Simulation summary

At the DFT-PBEsol level, Zn₂HgSeTe₂ (Cm) shows a lowest q = 0 optical phonon frequency ν_opt (minus sign if imaginary) of 31.22 cm-1.

According to hybrid DFT (HSE06), the (100) surface of CuB2S4O16 (P-1) (ending in O over O, from the bulk band edges) has a valence band maximum below the vacuum level of 10.39 eV.

According to DFT (r2SCAN), Y2Sc3Si4 (Pnma) has a nearest-neighbour Si–Si distance of 2.54 Å, a shortest Sc–Si distance of 2.73 Å and a shortest Y–Si distance of 2.94 Å.

According to r²SCAN+rVV10, BiCu₂AlSe₄ (I4̄2m) has an energy above the ground-state hull of 87 meV per atom, a cohesive energy E_c of 3.62 eV per atom, a crystal density of 5.84 g/cm³ and a ΔH_f (incl. SOC) of -0.423 eV per atom.

At the r²SCAN+U level, K₄NaPu₃O₁₂ (C2/m) shows an energy above the ground-state hull of 0.0 meV per atom and a crystal density of 5.90 g/cm³.

According to optB88-vdW, Ca4SnAs (P4/mmm) has a DOS within ~0.2 eV of E_F of 0.470 states/eV per atom.

At the MACE-MPA-0 (machine-learned potential) level, Co6Sn5Al (Cmmm) (+2.4% biaxial strain in the (010) plane) shows an energy relative to the unstrained structure of 6.155 meV per atom and an average in-plane stress (tensile positive) of 2.323 GPa.

At the DFT (LDA) level, LiZrPd₂ (P6₃/mmc) shows a DOS within ~0.2 eV of E_F of 0.484 states/eV per atom.

At the DFT (r2SCAN) level, IrPdGe2 (Pmc21) shows a Ge 4p electron count per atom (filled states) of 2.6 and an occupied Ge 4p band centre relative to E_F of -4.13 eV.

At the DFT (r2SCAN) level, BaPt₄Ga₂ (P4₂/mnm) shows a V/N of 18.4 Å³ per atom.

According to r²SCAN+rVV10, Y2NbS5 (Pnma) (no spin) has a V/N of 19.5 Å³ per atom.

According to hybrid DFT (HSE06), the N–N complex (N_{O}–N_{O}) in corundum (Al₂O₃) (remark: N_O–N_O(+4) may not be converged; the host may rearrange around N_O–N_O(+4)) has a total magnetic moment in charge state +4 of 0 μB.

At the HSE06 + SOC level, mobile electrons in RbZnBe₃F₉ (P6̄c2) shows a Seebeck coefficient S at T = 900 K and doping concentration 1e+18 cm⁻³ of -574 μV/K, a Seebeck coefficient S at T = 900 K and doping concentration 1e+19 cm⁻³ of -376 μV/K and a Seebeck coefficient S at T = 900 K and doping concentration 1e+20 cm⁻³ of -190 μV/K.

According to DFT-PBEsol, BeTe (P42/mnm) (+1% uniaxial strain along [110]) has a lowest q = 0 optical phonon frequency ν_opt (minus sign if imaginary) of 22.99 cm-1, a ⟨ε_∞⟩ of 7.135 and a static refractive index n(0) averaged over directions of 2.671. Experimentally, unstrained BeTe (F-43m) has a refractive index of 2.65 (at 589 nm). Experimentally, unstrained BeTe (zinc blende, F-43m) has an electronic permittivity of 7 (298 K, infrared reflection).

According to DFT (r2SCAN), Ba₂Au₃Ga (Pmm2) has a lightness in the CIE L*a*b* color space of 73, an a* coordinate in CIELAB color space of 4, a b* (CIELAB color) of -1 and a C* (CIELAB color) of 4.

According to DFT-PBEsol, ordered In₀.₅Ga₀.₅P (Cmmm) (m/n superlattice, m = 3, n = 3) (remark: doubtful) has a CBM effective mass of 0.11 m_e. Experiment gives In0.5Ga0.5P (alloy, F-43m) an electron mass of 0.092 m_e (film, optically detected cyclotron resonance).